Formula	Space group	System	experiment	Method	Average volume per atom [Å3/atom]
SiGe	P-6m2	-1.2% equibiaxial strain in (10-10)	-	WC	21
Sr2ZrHfO6	P4/mmm	-	-	SevenNet-0 (machine-learned potential)	14
O3-NaScO2	-	8 GPa	NaScO2 (R-3m) at ambient pressure: volume = 11.77 Å³/atom (diffraction)	PET-OMat-S (machine-learned potential)	11
ZrIr3	P63/mmc	-	ZrIr3 (Pm-3m): volume = 15.29 Å³/atom (diffraction)	PET-OMat-S (machine-learned potential)	16
BeNi	Pm-3m	-	-	PET-OMAD-S (machine-learned potential)	9
Na3Ag2V3F22	P-1	-	-	r²SCAN+U+rVV10	14
Pb2In2Te3	R-3m	-	-	optB88-vdW	34
wulfenite (PbMoO4)	-	-	volume = 14.90 Å³/atom (diffraction)	HSE06	15
Na2MgSe2	Ibam	-2.4% uniaxial strain along [001]	-	LDA	24
NbO2F	Imma	-	-	r2SCAN	14
Ba2Pt3O8	C2/m	-	-	r²SCAN+rVV10	15
phi-AgIn2	I4/mcm	-	volume = 22.17 Å³/atom (diffraction)	PET-OMAD-S (machine-learned potential)	22
SnSi2O6	C222	+3% biaxial strain in the (001) plane	-	PET-OMat-S (machine-learned potential)	17
InI	Cmcm	2 GPa	InI (Cmcm) at ambient pressure: volume = 37.35 Å³/atom (diffraction)	PBEsol	32
Ni5Au7AgSn3	Amm2	-	-	MACE-MPA-0 (machine-learned potential)	17
NbVCl6	Fdd2	-	-	PBE	25
ZrNi2Si2	Fmmm	-	ZrNi2Si2 (I4/mmm): volume = 13.61 Å³/atom (diffraction)	PBEsol	13
Na3ScTiS5	Cm	-	-	vdW-DF3-opt2	19
Cs2GeI4Cl2	I4/mmm	-	-	r²SCAN+rVV10	38
Tm2NiAs2	P63/mmc	-	volume = 19.85 Å³/atom (diffraction)	r2SCAN	20
fluorite-type VH2	-	-	volume = 6.49 Å³/atom (diffraction)	PET-OMat-S (machine-learned potential)	6
B2 YAu	Pm-3m	-	volume = 22.54 Å³/atom (diffraction)	r2SCAN	23
Cs2AgSbCl6 double perovskite	Fm-3m	4 GPa	Cs2AgSbCl6 (Fm-3m) at ambient pressure: volume = 30.32 Å³/atom (213 K, diffraction)	r2SCAN	28
YGa2	P6/mmm	-	volume = 21.10 Å³/atom (diffraction)	r2SCAN	21
PbMn2O3(CO3)	R-3	-	-	r²SCAN+rVV10	14
MgFeMo2O8	C2/m	-	-	r²SCAN+U	13
MgSiH3F9	R3	-	-	r2SCAN	10
Ta3Mo3BP2	P-62m	-	-	r2SCAN	14
Na2H4Te2O7	P-1	-	-	r2SCAN	13
layered perovskite K2ZnF4	-	-	volume = 15.42 Å³/atom (diffraction)	rev-vdW-DF2	16
KLaO2	R-3m	-	volume = 18.49 Å³/atom (diffraction)	PBEsol	18
Ruddlesden-Popper Ba2SnO4	I4/mmm	at 1.5 GPa	Ba2SnO4 (I4/mmm) at ambient pressure: volume = 16.17 Å³/atom (diffraction)	PET-MAD-S 1.6 (machine-learned potential)	16